Computed values

Q: What does r2SCAN+rVV10 give for cubic Bi1 Ho1 (Fm-3m, No. 225)?
A: The volume is 30 Å³ per atom.
Experiment gives it a volume of 30.20 Å³/atom (diffraction).

Task: estimate the SCAN result for tetragonal Pt1 Ru3 Si4 Zr2 (P-4m2, No. 115).
Answer: computed band gap 0.0 eV

Q: What does r²SCAN give for orthorhombic Fe1 Sn3 Y1 (Amm2, No. 38)?
A: The resistivity times mean free path along worst axis is 36.6 ×10⁻¹⁶ Ω m².

Q: What does r2SCAN+rVV10 give for triclinic Al1 Bi1 F4 Se2 (P1, No. 1)?
A: The computed least direct gap is 1.15 eV.

Task: estimate the r²SCAN result for monoclinic Fe1 Ge2 La2 Ru1 (P2_1/m, No. 11) (SL with (m, n) = (2, 2)).
Answer: density of states within about 0.4 eV of the Fermi level 0.717 states/eV per atom, shear modulus (Hill average) 36.07 GPa, Young's modulus (Hill average) 92.06 GPa, Poisson's ratio (Hill average) 0.276, longitudinal speed of sound in a polycrystal 3.949 km/s and transverse speed of sound in a polycrystal 2.195 km/s

Q: What does r2SCAN+U give for tetragonal Mg30 Ni1 O32 V1 (P4/mmm, No. 123)?
A: The energy above hull is 16 meV/atom and the density is 3.76 g/cm³.

Task: estimate the r²SCAN result for cubic Cl6 Cs2 Cu1 Sc1 (Fm-3m, No. 225).
Answer: r2SCAN gap without the coupling 2.08 eV

Task: estimate the r²SCAN result for Sc3IrGa3Si2 (P-62m).
Answer: electrons per atom (filled shells, Ga 4p) 2.3, band centre from the Fermi level (filled shells, Ga 4p) -4.29 eV, electrons per atom (filled shells, Si 3p) 3.1 and band centre from the Fermi level (filled shells, Si 3p) -3.57 eV